BEEF-vdW run on MgLuNO [Pmc21], on the lattice of MgLaNO (remark: without LO-TO splitting) finished: highest zone-center phonon = 493 cm-1
rVV10 run on ordered Sn0.5Ge0.5S0.5Te0.5 [Pm] (remark: without LO-TO splitting) finished: highest zone-center phonon = 269 cm-1
HSE06 hybrid DFT run on YKSTe [R3m] (remark: without LO-TO splitting) finished: highest zone-center phonon = 241 cm-1
Stillinger-Weber (force field) run on ordered Cd0.25Hg0.25Zn0.5Te [Cm] (remark: without LO-TO splitting) finished: highest zone-center phonon = 267 cm-1
r2SCAN+U run on Nb2CaO6 [P-3] (remark: without LO-TO splitting) finished: highest zone-center phonon = 776 cm-1 [observed: Nb2CaO6 (Pbcn): highest zone-centre phonon 904 cm⁻¹ (powder, FT-Raman at room temperature)]
PET-OMat-S (machine-learned potential) run on AgAu3 [Pmm2], at 1.5 GPa (remark: without LO-TO splitting) finished: highest zone-center phonon = 148 cm-1
r2SCAN meta-GGA run on GeSi11 [P3m1] (remark: without LO-TO splitting) finished: highest zone-center phonon = 509 cm-1
PET-OMAD-S (machine-learned potential) run on SnZnPbS3 [P3m1] (remark: without LO-TO splitting) finished: highest zone-center phonon = 252 cm-1
r2SCAN+rVV10 run on Bi4SnS7 [P-3m1], -2.4% uniaxial strain along [11-20] (remark: without LO-TO splitting) finished: highest zone-center phonon = 272 cm-1
r2SCAN meta-GGA run on Al4AgMg [C2/m], +2.4% biaxial strain in the (001) plane (remark: without LO-TO splitting) finished: highest zone-center phonon = 325 cm-1
r2SCAN+U+rVV10 run on NH4V3O7 [P-1] (remark: without LO-TO splitting) finished: highest zone-center phonon = 3450 cm-1
r2SCAN meta-GGA run on Sn2Rh [Cmce] (remark: without LO-TO splitting) finished: highest zone-center phonon = 205 cm-1